Calculated properties

Ti₂Ni₄InGa in P4/mmm
functional: HSE06 hybrid DFT
remark: doubtful: it relaxed to a cell whose proportions differ from the given one's by over 8%; without LO-TO splitting
highest zone-center phonon frequency: 272 cm⁻¹

lithium peroxide (LiO) in C2/m, -2.4% uniaxial strain along [010]
functional: DFT (PBEsol)
remark: without LO-TO splitting
highest zone-center phonon frequency: 884 cm⁻¹
measured: unstrained LiO (P63/mmc): highest zone-centre phonon = 788 cm⁻¹ (powder, Raman)

BaMg2V2O8 in R-3
functional: r2SCAN meta-GGA
remark: without LO-TO splitting
highest zone-center phonon frequency: 951 cm⁻¹

LaRuSbO₆ in P312
functional: optPBE-vdW
remark: without LO-TO splitting
highest zone-center phonon frequency: 645 cm⁻¹